[r2SCAN, harmonic] tetragonal InLi4Zn3 in #115: r2SCAN vibrational entropy at 298 K = 241.6 J/(mol K), ω_max(Γ) (r2SCAN, no LO-TO splitting) = 409 cm-1, max. imag. phonon freq. (r2SCAN, listed as negative, 0 if none) = 0 cm-1, min. optical phonon freq. at Γ (DFT-r2SCAN, neg. if imag.) = 70 cm-1, r²SCAN mean phonon frequency = 212 cm-1, zero-point energy EZP from r2SCAN phonons = 39.5 meV atom⁻¹
[r2SCAN, harmonic] cubic O3Y2: r2SCAN vibrational entropy at 298 K = 98.5 J/(mol K), ω_max(Γ) (r2SCAN, no LO-TO splitting) = 592 cm-1, max. imag. phonon freq. (r2SCAN, listed as negative, 0 if none) = 0 cm-1, min. optical phonon freq. at Γ (DFT-r2SCAN, neg. if imag.) = 111 cm-1, r²SCAN mean phonon frequency = 321 cm-1, zero-point energy EZP from r2SCAN phonons = 59.6 meV atom⁻¹; vs measured: standard entropy 99 J/(mol K) (cubic, 298 K), highest zone-centre phonon 592 cm⁻¹ (powder, Raman)
[r2SCAN, harmonic] MgTi5O11 in Cmc21: r2SCAN vibrational entropy at 298 K = 298 J/(mol K), ω_max(Γ) (r2SCAN, no LO-TO splitting) = 956 cm-1, max. imag. phonon freq. (r2SCAN, listed as negative, 0 if none) = 0 cm-1, min. optical phonon freq. at Γ (DFT-r2SCAN, neg. if imag.) = 53 cm-1, r²SCAN mean phonon frequency = 388 cm-1, zero-point energy EZP from r2SCAN phonons = 72.1 meV atom⁻¹
[r2SCAN, harmonic] Li3SeF in Pm-3m: r2SCAN vibrational entropy at 298 K = 124.5 J/(mol K), ω_max(Γ) (r2SCAN, no LO-TO splitting) = 417 cm-1, max. imag. phonon freq. (r2SCAN, listed as negative, 0 if none) = 0 cm-1, min. optical phonon freq. at Γ (DFT-r2SCAN, neg. if imag.) = 161 cm-1, r²SCAN mean phonon frequency = 254 cm-1, zero-point energy EZP from r2SCAN phonons = 47.2 meV atom⁻¹
[r2SCAN, harmonic] monoclinic O7Sc2Ti2 in #12: r2SCAN vibrational entropy at 298 K = 192 J/(mol K), ω_max(Γ) (r2SCAN, no LO-TO splitting) = 886 cm-1, max. imag. phonon freq. (r2SCAN, listed as negative, 0 if none) = 0 cm-1, min. optical phonon freq. at Γ (DFT-r2SCAN, neg. if imag.) = 103 cm-1, r²SCAN mean phonon frequency = 387 cm-1, zero-point energy EZP from r2SCAN phonons = 72.0 meV atom⁻¹
[r2SCAN, harmonic] monoclinic Al2O9Y4 in #14: r2SCAN vibrational entropy at 298 K = 279 J/(mol K), ω_max(Γ) (r2SCAN, no LO-TO splitting) = 901 cm-1, max. imag. phonon freq. (r2SCAN, listed as negative, 0 if none) = 0 cm-1, min. optical phonon freq. at Γ (DFT-r2SCAN, neg. if imag.) = 75 cm-1, r²SCAN mean phonon frequency = 378 cm-1, zero-point energy EZP from r2SCAN phonons = 70.2 meV atom⁻¹
[harmonic phonons (r2SCAN, with PBEsol+U's Born charges)] monoclinic HMn3O6 in #8: r2SCAN vibrational entropy at 298 K = 133 J/(mol K), harmonic vibrational heat capacity at 298 K calculated with r2SCAN = 166 J/(mol K), ω_max(Γ) (r2SCAN, no LO-TO splitting) = 3537 cm-1, max. imag. phonon freq. (r2SCAN, listed as negative, 0 if none) = 0 cm-1, min. optical phonon freq. at Γ (DFT-r2SCAN, neg. if imag.) = 128 cm-1, r²SCAN mean phonon frequency = 543 cm-1
[r2SCAN, harmonic] antiperovskite Mn3NZn in #221: r2SCAN vibrational entropy at 298 K = 132.0 J/(mol K), ω_max(Γ) (r2SCAN, no LO-TO splitting) = 678 cm-1, max. imag. phonon freq. (r2SCAN, listed as negative, 0 if none) = 0 cm-1, min. optical phonon freq. at Γ (DFT-r2SCAN, neg. if imag.) = 161 cm-1, r²SCAN mean phonon frequency = 257 cm-1, zero-point energy EZP from r2SCAN phonons = 47.8 meV atom⁻¹
[r2SCAN, harmonic] rhombohedral F6PtZn in #148: r2SCAN vibrational entropy at 298 K = 189.6 J/(mol K), ω_max(Γ) (r2SCAN, no LO-TO splitting) = 619 cm-1, max. imag. phonon freq. (r2SCAN, listed as negative, 0 if none) = 0 cm-1, min. optical phonon freq. at Γ (DFT-r2SCAN, neg. if imag.) = 143 cm-1, r²SCAN mean phonon frequency = 299 cm-1, zero-point energy EZP from r2SCAN phonons = 55.7 meV atom⁻¹
[r2SCAN, harmonic] hexagonal Be2Co3Tm in #191: r2SCAN vibrational entropy at 298 K = 148.2 J/(mol K), ω_max(Γ) (r2SCAN, no LO-TO splitting) = 574 cm-1, max. imag. phonon freq. (r2SCAN, listed as negative, 0 if none) = 0 cm-1, min. optical phonon freq. at Γ (DFT-r2SCAN, neg. if imag.) = 94 cm-1, r²SCAN mean phonon frequency = 272 cm-1, zero-point energy EZP from r2SCAN phonons = 50.6 meV atom⁻¹
[r2SCAN, harmonic] tetragonal Ba4Hf3O10 in #139: r2SCAN vibrational entropy at 298 K = 452 J/(mol K), ω_max(Γ) (r2SCAN, no LO-TO splitting) = 709 cm-1, max. imag. phonon freq. (r2SCAN, listed as negative, 0 if none) = 0 cm-1, min. optical phonon freq. at Γ (DFT-r2SCAN, neg. if imag.) = 52 cm-1, r²SCAN mean phonon frequency = 269 cm-1, zero-point energy EZP from r2SCAN phonons = 50.1 meV atom⁻¹
[r2SCAN, harmonic] Li5Sr2Mg2O2F9 in P21/m: r2SCAN vibrational entropy at 298 K = 400 J/(mol K), ω_max(Γ) (r2SCAN, no LO-TO splitting) = 696 cm-1, max. imag. phonon freq. (r2SCAN, listed as negative, 0 if none) = 0 cm-1, min. optical phonon freq. at Γ (DFT-r2SCAN, neg. if imag.) = 22 cm-1, r²SCAN mean phonon frequency = 308 cm-1, zero-point energy EZP from r2SCAN phonons = 57.2 meV atom⁻¹
[r2SCAN, harmonic] calcite-type BGaO3 in #167: r2SCAN vibrational entropy at 298 K = 61.5 J/(mol K), ω_max(Γ) (r2SCAN, no LO-TO splitting) = 1251 cm-1, max. imag. phonon freq. (r2SCAN, listed as negative, 0 if none) = 0 cm-1, min. optical phonon freq. at Γ (DFT-r2SCAN, neg. if imag.) = 223 cm-1, r²SCAN mean phonon frequency = 562 cm-1, zero-point energy EZP from r2SCAN phonons = 104.5 meV atom⁻¹
[r2SCAN, harmonic] trigonal CoMn9N12Zn2 in #164: r2SCAN vibrational entropy at 298 K = 446 J/(mol K), ω_max(Γ) (r2SCAN, no LO-TO splitting) = 644 cm-1, max. imag. phonon freq. (r2SCAN, listed as negative, 0 if none) = 0 cm-1, min. optical phonon freq. at Γ (DFT-r2SCAN, neg. if imag.) = 137 cm-1, r²SCAN mean phonon frequency = 327 cm-1, zero-point energy EZP from r2SCAN phonons = 60.8 meV atom⁻¹
[r2SCAN, harmonic] tetragonal Sc5Si4 in #92: r2SCAN vibrational entropy at 298 K = 229.5 J/(mol K), ω_max(Γ) (r2SCAN, no LO-TO splitting) = 379 cm-1, max. imag. phonon freq. (r2SCAN, listed as negative, 0 if none) = 0 cm-1, min. optical phonon freq. at Γ (DFT-r2SCAN, neg. if imag.) = 96 cm-1, r²SCAN mean phonon frequency = 228 cm-1, zero-point energy EZP from r2SCAN phonons = 42.5 meV atom⁻¹
[r2SCAN, harmonic] orthorhombic Ba5In2Sb6 in #55: r2SCAN vibrational entropy at 298 K = 632 J/(mol K), ω_max(Γ) (r2SCAN, no LO-TO splitting) = 170 cm-1, max. imag. phonon freq. (r2SCAN, listed as negative, 0 if none) = 0 cm-1, min. optical phonon freq. at Γ (DFT-r2SCAN, neg. if imag.) = 32 cm-1, r²SCAN mean phonon frequency = 88 cm-1, zero-point energy EZP from r2SCAN phonons = 16.4 meV atom⁻¹
[r2SCAN, harmonic] monoclinic Co4FeGa in #12: r2SCAN vibrational entropy at 298 K = 162.0 J/(mol K), ω_max(Γ) (r2SCAN, no LO-TO splitting) = 297 cm-1, max. imag. phonon freq. (r2SCAN, listed as negative, 0 if none) = 0 cm-1, min. optical phonon freq. at Γ (DFT-r2SCAN, neg. if imag.) = 143 cm-1, r²SCAN mean phonon frequency = 208 cm-1, zero-point energy EZP from r2SCAN phonons = 38.7 meV atom⁻¹
[r2SCAN, harmonic] hexagonal MgNi3P4Rh3 in #187: r2SCAN vibrational entropy at 298 K = 298 J/(mol K), ω_max(Γ) (r2SCAN, no LO-TO splitting) = 430 cm-1, max. imag. phonon freq. (r2SCAN, listed as negative, 0 if none) = 0 cm-1, min. optical phonon freq. at Γ (DFT-r2SCAN, neg. if imag.) = 55 cm-1, r²SCAN mean phonon frequency = 226 cm-1, zero-point energy EZP from r2SCAN phonons = 42.0 meV atom⁻¹
[harmonic phonons (r2SCAN, with PBEsol+U's Born charges)] monoclinic CaCrLaO6V in #7: r2SCAN vibrational entropy at 298 K = 192 J/(mol K), harmonic vibrational heat capacity at 298 K calculated with r2SCAN = 195 J/(mol K), ω_max(Γ) (r2SCAN, no LO-TO splitting) = 746 cm-1, max. imag. phonon freq. (r2SCAN, listed as negative, 0 if none) = 0 cm-1, min. optical phonon freq. at Γ (DFT-r2SCAN, neg. if imag.) = 91 cm-1, r²SCAN mean phonon frequency = 345 cm-1
[r2SCAN, harmonic] rhombohedral C4OTi5 in #166: r2SCAN vibrational entropy at 298 K = 145 J/(mol K), ω_max(Γ) (r2SCAN, no LO-TO splitting) = 716 cm-1, max. imag. phonon freq. (r2SCAN, listed as negative, 0 if none) = 0 cm-1, min. optical phonon freq. at Γ (DFT-r2SCAN, neg. if imag.) = 111 cm-1, r²SCAN mean phonon frequency = 411 cm-1, zero-point energy EZP from r2SCAN phonons = 76.4 meV atom⁻¹
[r2SCAN, harmonic] monoclinic Co6Fe in #12: r2SCAN vibrational entropy at 298 K = 185.5 J/(mol K), ω_max(Γ) (r2SCAN, no LO-TO splitting) = 287 cm-1, max. imag. phonon freq. (r2SCAN, listed as negative, 0 if none) = 0 cm-1, min. optical phonon freq. at Γ (DFT-r2SCAN, neg. if imag.) = 184 cm-1, r²SCAN mean phonon frequency = 212 cm-1, zero-point energy EZP from r2SCAN phonons = 39.4 meV atom⁻¹
[harmonic phonons (r2SCAN, with PBEsol+U's Born charges)] Li18ZnNi3Mn4(CO3)8F18 in P-1: r2SCAN vibrational entropy at 298 K = 1231 J/(mol K), harmonic vibrational heat capacity at 298 K calculated with r2SCAN = 1330 J/(mol K), ω_max(Γ) (r2SCAN, no LO-TO splitting) = 1522 cm-1, max. imag. phonon freq. (r2SCAN, listed as negative, 0 if none) = 0 cm-1, min. optical phonon freq. at Γ (DFT-r2SCAN, neg. if imag.) = 58 cm-1, r²SCAN mean phonon frequency = 458 cm-1
[r2SCAN, harmonic] orthorhombic Al2B2Co3 in #65: r2SCAN vibrational entropy at 298 K = 132.3 J/(mol K), ω_max(Γ) (r2SCAN, no LO-TO splitting) = 864 cm-1, max. imag. phonon freq. (r2SCAN, listed as negative, 0 if none) = 0 cm-1, min. optical phonon freq. at Γ (DFT-r2SCAN, neg. if imag.) = 129 cm-1, r²SCAN mean phonon frequency = 347 cm-1, zero-point energy EZP from r2SCAN phonons = 64.5 meV atom⁻¹
[r2SCAN, harmonic] trigonal Co3Fe2Ga in #164: r2SCAN vibrational entropy at 298 K = 151.8 J/(mol K), ω_max(Γ) (r2SCAN, no LO-TO splitting) = 289 cm-1, max. imag. phonon freq. (r2SCAN, listed as negative, 0 if none) = 0 cm-1, min. optical phonon freq. at Γ (DFT-r2SCAN, neg. if imag.) = 110 cm-1, r²SCAN mean phonon frequency = 224 cm-1, zero-point energy EZP from r2SCAN phonons = 41.6 meV atom⁻¹
[r2SCAN, harmonic] stannite CdCu2Se4Sn in #121: r2SCAN vibrational entropy at 298 K = 322.4 J/(mol K), ω_max(Γ) (r2SCAN, no LO-TO splitting) = 228 cm-1, max. imag. phonon freq. (r2SCAN, listed as negative, 0 if none) = 0 cm-1, min. optical phonon freq. at Γ (DFT-r2SCAN, neg. if imag.) = 48 cm-1, r²SCAN mean phonon frequency = 133 cm-1, zero-point energy EZP from r2SCAN phonons = 24.7 meV atom⁻¹
[r2SCAN, harmonic] Ac3Pt8Au in R3m: r2SCAN vibrational entropy at 298 K = 568 J/(mol K), ω_max(Γ) (r2SCAN, no LO-TO splitting) = 190 cm-1, max. imag. phonon freq. (r2SCAN, listed as negative, 0 if none) = 0 cm-1, min. optical phonon freq. at Γ (DFT-r2SCAN, neg. if imag.) = 33 cm-1, r²SCAN mean phonon frequency = 94 cm-1, zero-point energy EZP from r2SCAN phonons = 17.4 meV atom⁻¹
[r2SCAN, harmonic] orthorhombic Ge4Hf4Nb in #62: r2SCAN vibrational entropy at 298 K = 306.0 J/(mol K), ω_max(Γ) (r2SCAN, no LO-TO splitting) = 285 cm-1, max. imag. phonon freq. (r2SCAN, listed as negative, 0 if none) = 0 cm-1, min. optical phonon freq. at Γ (DFT-r2SCAN, neg. if imag.) = 52 cm-1, r²SCAN mean phonon frequency = 162 cm-1, zero-point energy EZP from r2SCAN phonons = 30.2 meV atom⁻¹
[r2SCAN, harmonic] monoclinic Ge4Ni3 in #12: r2SCAN vibrational entropy at 298 K = 223.3 J/(mol K), ω_max(Γ) (r2SCAN, no LO-TO splitting) = 299 cm-1, max. imag. phonon freq. (r2SCAN, listed as negative, 0 if none) = 0 cm-1, min. optical phonon freq. at Γ (DFT-r2SCAN, neg. if imag.) = 105 cm-1, r²SCAN mean phonon frequency = 175 cm-1, zero-point energy EZP from r2SCAN phonons = 32.5 meV atom⁻¹
[r2SCAN, harmonic] orthorhombic Ag3NaO2 in #72: r2SCAN vibrational entropy at 298 K = 198.0 J/(mol K), ω_max(Γ) (r2SCAN, no LO-TO splitting) = 502 cm-1, max. imag. phonon freq. (r2SCAN, listed as negative, 0 if none) = 0 cm-1, min. optical phonon freq. at Γ (DFT-r2SCAN, neg. if imag.) = 23 cm-1, r²SCAN mean phonon frequency = 223 cm-1, zero-point energy EZP from r2SCAN phonons = 41.4 meV atom⁻¹